As measured, GeSe (Pnma) at ambient pressure has a bulk modulus of 37.9 GPa.
Task: estimate the rev-vdW-DF2 result for GeSe in P6$_3$/mmc, no. 194 (external pressure of 2 GPa).
Answer: bulk modulus 63 GPa

Q: What does DFT-r2SCAN give for GePd$_2$Y in Pnma, no. 62?
A: The bulk modulus is 127 GPa.

Q: What does DFT-PBEsol give for Ba$_2$NbO$_6$Zr in Fm-3m, no. 225?
A: The bulk modulus is 174 GPa.

Q: What does DFT-r2SCAN give for La$_4$NiPt in P2$_1$/m, no. 11?
A: The bulk modulus is 39 GPa.

Task: estimate the r2SCAN+U result for K2CuCl4 in P42/mnm.
Answer: bulk modulus 14 GPa

Q: What does DFT-r2SCAN give for GaNi$_3$ in P6$_3$/mmc, no. 194?
A: The bulk modulus is 201 GPa.

Task: estimate the DFT-r2SCAN result for AlSbTa$_6$ in Pm-3, no. 200.
Answer: bulk modulus 193 GPa

Task: estimate the DFT-r2SCAN result for F$_8$H$_2$K$_4$Zn$_3$ in I4/mmm, no. 139.
Answer: bulk modulus 46 GPa